Simulation summary

Within r2SCAN, Sc4Pd2AuZn (space group R-3m) is found to have a quadrupole coupling size (Zn) of 2.77 MHz and a highest NQR line (Zn) of 0.831 MHz.
Within r2SCAN, γ-triphosphorus pentanitride (space group #44) is found to have an electron mass (along b) of 0.85 m_e, an electron mass (along a) of 0.87 m_e and an electron mass (along c) of 1.6 m_e.
Within r2SCAN, Ca2Au3GaGe4 (space group P-4m2) is found to have a states at the Fermi level of 0.22 per eV per atom.
Valence-band holes in hexagonal lithium peroxide (space group #194) was studied in HSE06+SOC, where its Seebeck coefficient at 900 K (doping 1e+18 per cm³) equals 887 μV/K, its Seebeck coefficient at 900 K (doping 1e+19 per cm³) equals 689 μV/K, its Seebeck coefficient at 900 K (doping 1e+20 per cm³) equals 491 μV/K and its Seebeck coefficient at 900 K (doping 1e+21 per cm³) equals 293 μV/K.
Within r2SCAN, La3Mg4Ir4 (space group #71) is found to have a unscreened plasma energy of free electrons of 3.42 eV, a least unscreened plasma energy over polarisations of 2.93 eV, a lowest plasmon of 9.15 eV, a plasmonic quality −ε1/ε2 at 633 nm of 0.05, a sunlight absorbed by an opaque piece of 41 % and a daylight through a 10 nm film of 20 %.
Within HSE06, a V_P center in RuSi4P4 (space group #1) (at (0.16, 0.02, 0.32), Wyckoff 1a) (remark: further charges may be stable) is found to have a transition level above valence band (+1/0) of 1.03 eV, a transition level below conduction band (+1/0) of 1.21 eV, a transition level above valence band (0/-1) of 1.18 eV, a transition level below conduction band (0/-1) of 1.06 eV, a transition level above valence band (-1/-3) of 1.78 eV and a transition level below conduction band (-1/-3) of 0.46 eV.
BaF2 (111) (Fm-3m) on top of Mo2N (100) (I41/amd) was studied in r2SCAN+rVV10 (remark: this method missed its lab check), where its electronic permittivity of the film along the normal equals 2.30.
YNiPt2 (space group #123) was studied in r2SCAN, where its site moments (Y) equals -0.04 μB, its site moments (Ni) equals 0.52 μB and its site moments (Pt) equals 0.07 μB.
BaIr2In9 (0001) (space group #191) (half a layer of In termination above BaIr2In3) was studied in r2SCAN, where its outer atoms move out from slab middle (In) equals -0.49 Å.
LaLuNSeF (space group #12) was studied in PET-MAD-S 1.6 (machine-learned potential), where its shear modulus (Hill average) equals 31.04 GPa, its Young's modulus (Hill average) equals 80.37 GPa, its highest zone-centre vibration of the computed cell equals 543.2 cm⁻¹, its Poisson's ratio (Hill average) equals 0.295, its longitudinal speed of sound in a polycrystal equals 3.929 km/s and its transverse speed of sound in a polycrystal equals 2.120 km/s.
Within r2SCAN shifted to the HSE06 gap, RbPuMo2O8 (space group P-3m1) is found to have a computed onset above band gap of 0.16 eV, an onset of direct absorption at 10 per μm of 2.96 eV, a direct absorption at 589 nm of 0.00 per μm and an efficiency of an ideal solar cell 0.5 μm thick by direct absorption of 8.5 %.
RbRuCl6 (space group R-3m) was studied in r2SCAN+rVV10, where its net magnetic moment equals 0.0 μB/atom.
Ir3ZnGa2 (space group #123) was studied in r2SCAN, where its resistivity times mean free path along worst axis equals 20.2 ×10⁻¹⁶ Ω m².
Experimentally, unstrained Si (Fd-3m) has a volume of 20.02 Å³/atom (298 K, diffraction). lonsdaleite silicon (uniaxial strain ∥ [0001]: -1%) was studied in LDA, where its volume equals 19 Å³/atom.
Within r2SCAN+U, Sr2MnSnO6 (space group #225) is found to have a nearest neighbours (Mn–O) of 1.90 Å, a nearest neighbours (Sn–O) of 2.03 Å and a nearest neighbours (Sr–O) of 2.78 Å.
ZrTiMn (space group #74) was studied in r2SCAN, where its states at the Fermi level per eV per atom of its element (Zr 4d) equals 0.62, its states at the Fermi level per eV per atom of its element (Ti 3d) equals 1.13 and its states at the Fermi level per eV per atom of its element (Mn 3d) equals 0.82.
Within r2SCAN, Y2CoRuGa (space group #44) is found to have a quadrupole coupling size (Ga) of 38.0 MHz and a highest NQR line (Ga) of 20.1 MHz.
Ba2LaNbO6 (space group #12) (uniaxial strain ∥ [100]: -1%) was studied in r2SCAN, where its lowest optical phonon at the zone centre (negative if imaginary) equals 64.60 cm⁻¹.
MoSi2-type Au2Al (uniaxial strain ∥ [110]: -0.8%) was studied in PBEsol, where its lowest optical phonon at the zone centre (negative if imaginary) equals 88.42 cm⁻¹.
Within r2SCAN, Fe3RhIr3 (space group P63/m) is found to have a mean Bader charge (Fe) of 0.66 e, a mean Bader charge (Rh) of -0.48 e and a mean Bader charge (Ir) of -0.50 e.
NaAc2WO6 (space group R-3) was studied in r2SCAN+U, where its net magnetic moment equals 0.1 μB/atom.
Within PBEsol, Sc3In2YN6 (space group Amm2) is found to have a bulk modulus of 188 GPa.
Within r2SCAN, LaAuN (space group #129) is found to have an absorption of a small sphere in water (400 to 700 nm) of 15 μm²/μm³ and an absorption of a small sphere in water (700 to 1350 nm) of 10 μm²/μm³.
Mo2Pd3 (space group #139) was studied in r2SCAN, where its permittivity at 633 nm (ε1) equals -12 and its permittivity at 633 nm (ε2) equals 26.
Within r2SCAN, GdP5 (space group #11) is found to have a net magnetic moment of 0.0 μB/atom.
Within r2SCAN+SOC, lead uranate (PbUO4) (space group #57) is found to have a undoped Seebeck coefficient with scattering by density of states (900 K) of 766 μV/K.
Within r2SCAN, Be35TcO36 (space group #156) is found to have a volume of 7 Å³/atom.
SrZrO3 (100) (Pm-3m) on top of Na3P (0001) (P63/mmc) was studied in r2SCAN+rVV10, where its work of separation equals 1.27 J/m², its shortest distance across equals 2.30 Å and its interface dipole equals 0.94 eV.
Within r2SCAN, a neutral V_Si center in Si2As2H7 (space group #14) is found to have a change of the net moment by a vacancy of 0.00 μB.
Within r2SCAN, Sr2LaMg9 (space group #166) is found to have a bulk modulus of 32 GPa.
V2WTi2 (space group #166) was studied in SevenNet-l3i5 (machine-learned potential) (remark: without LO-TO splitting), where its highest zone-center phonon frequency equals 232 cm-1.
Within OFR2, TiCrMo (space group #74) is found to have a density of states within about 0.4 eV of the Fermi level of 0.691 states/eV per atom and an energy of mixing from TiCr2 and TiMo2 in the Fd-3m structure of 31.85 meV/atom.